Q: What does r2SCAN+U+rVV10 give for CsV2Br8 (space group P-1, triclinic)?
A: The field gradient Vzz (Cs) is 1.76 ×10²¹ V/m², the field gradient's asymmetry (Cs) is 0.58, the quadrupole coupling size (Cs) is 0.146 MHz, the highest NQR line (Cs) is 0.030 MHz, the field gradient Vzz (V) is 2.95 ×10²¹ V/m² and the field gradient's asymmetry (V) is 0.71.

Task: estimate the DFT-r2SCAN result for LaYIr2Ge4 (space group Immm).
Answer: interband ε2 (3 eV) 14 and interband ε2 (5 eV) 11

Task: estimate the r2SCAN+rVV10 result for a (11-20)-oriented AcCl3 surface (space group P63/m, hexagonal) (Cl-terminated, with Cl beneath, from the bulk band edges).
Answer: surface ionization energy 8.15 eV

Task: estimate the r2SCAN+rVV10 result for Nb2MoTe6 (space group C2/m, monoclinic).
Answer: mean distance from the Nb site to its 8 nearest neighbours 2.902 Å

Q: What does DFT-r2SCAN give for BaSrH2Se (space group Cmcm)?
A: The mean Bader basin volume (Ba) is 28.7 Å³, the mean Bader basin volume (Sr) is 19.3 Å³, the mean Bader basin volume (H) is 14.8 Å³ and the mean Bader basin volume (Se) is 41.5 Å³.

Task: estimate the optB88-vdW result for Sc3SbIn2F14 (space group Imm2, orthorhombic).
Answer: volume 15.4 Å³/atom

Q: What does r2SCAN+rVV10 give for La5Bi4Te (space group Immm, orthorhombic)?
A: The states at the Fermi level per eV per atom of its element (La 5d) is 0.43, the states at the Fermi level per eV per atom of its element (La 4f) is 0.066, the states at the Fermi level per eV per atom of its element (Bi 6s) is 0.001, the states at the Fermi level per eV per atom of its element (Bi 6p) is 0.079, the states at the Fermi level per eV per atom of its element (Te 5s) is 0.001 and the states at the Fermi level per eV per atom of its element (Te 5p) is 0.036.

Q: What does DFT-r2SCAN give for Hf2Si (space group P63/mmc, hexagonal)?
A: The energy of formation is -0.49 eV/atom.
Experimentally, Hf2Si (I4/mcm) has a formation enthalpy of -190 kJ/mol (298 K).

Q: What does N12 give for Lu3CuO6 (space group P-1)?
A: The volume is 12.1 Å³/atom.

Q: What does DFT-HSE06 give for Ca2YW2O8(AsO4) (space group I41/a, tetragonal)?
A: The electronic permittivity is 3.56, the refractive index is 1.89, the birefringence is 0.020, the reflectance below the gap is 0.094 and the electronic polarisability is 24.7 Å³ per formula unit.
Measurements on it find a refractive index of 1.92 (paraniite-(Y), single crystal, at 589 nm, along c).

Q: What does r2SCAN+rVV10 give for a (111)-oriented rock-salt GdTe surface (terminated by a half-occupied layer of Te, with Gd beneath)?
A: The work function is 4.33 eV.

Task: estimate the r2SCAN+rVV10 result for CoAl(110) on IrO2(110) (rutile structure).
Answer: spacing 1.20 Å

Task: estimate the DFT-r2SCAN result for Hf4CoN2 (space group Cmcm, orthorhombic).
Answer: energy of formation -1.27 eV/atom

Task: estimate the DFT-r2SCAN result for Ca2ZrTiGe2O10 (space group P-1).
Answer: highest polar longitudinal frequency 861 cm-1

Task: estimate the r2SCAN+rVV10 result for a-Ti0.6Si0.2La0.14Hf0.06Ox (remark: a learned potential made the glass).
Answer: mean Born charge (Hf) 5.33 e, mean Born charge (La) 4.49 e, mean Born charge (O) -2.36 e, mean Born charge (Si) 3.72 e and mean Born charge (Ti) 4.83 e

Q: What does r2SCAN with HSE06 band edges give for a N_O center in Y3ScO6 (space group R-3, rhombohedral) (Wyckoff site 18f, x = 0.03, y = 0.21, z = 0.4)?
A: The emission width at 300 K (electron capture at charge 0) is 0.65 eV.

Task: estimate the r2SCAN+rVV10 result for LaYNi8Ge2 (space group Immm, orthorhombic).
Answer: energy of formation -0.46 eV/atom

Task: estimate the DFT-r2SCAN result for YB6 (space group Pm-3m, cubic).
Answer: bulk modulus 180 GPa
Experiment gives it a bulk modulus of 165.9 GPa (cubic CaB6-type, 300 K, synchrotron X-ray diffraction in diamond anvil cell).

Task: estimate the DFT-r2SCAN result for SnGe3O8 (space group Immm, orthorhombic).
Answer: mean linear thermal expansion (1000 K) 8.0 ppm/K and mean linear thermal expansion (1300 K) 8.1 ppm/K

Q: What does DFT-r2SCAN give for BaAlSi (space group Pnma, orthorhombic)?
A: The field gradient Vzz (Ba) is 3.29 ×10²¹ V/m², the field gradient's asymmetry (Ba) is 0.36, the quadrupole coupling size (Ba) is 18.8 MHz, the highest NQR line (Ba) is 9.58 MHz, the field gradient Vzz (Al) is 1.22 ×10²¹ V/m² and the field gradient's asymmetry (Al) is 0.36.

Task: estimate the r2SCAN+DMFT at 600 K, paramagnetic result for V10Si3O16 (space group R-3m, rhombohedral) (double counting: following, bands: r2scan, kelvin: 600).
Answer: gap of the paramagnet by DMFT 2.8 eV, paramagnet's largest lasting local moment along one axis by DMFT 2.89 μB and largest instantaneous local moment along one axis by DMFT 2.97 μB

Task: estimate the DFT-HSE06 result for Bi2GeTeO8 (space group P2/c, monoclinic).
Answer: calculated least direct gap 2.41 eV and calculated band gap with spin-orbit coupling 2.34 eV

Q: What does DFT-r2SCAN give for ZrTi5Mn4 (space group P4/mmm)?
A: The resistivity times mean free path along worst axis is 27.4 ×10⁻¹⁶ Ω m² and the spin polarisation of current is -20 %.

Task: estimate the DFT-HSE06 result for the Ga_Ge–V_Ge center in Ge.
Answer: net spin moment (charge 0) 1 μB, net spin moment (charge -2) 1 μB and net spin moment (charge -3) 0 μB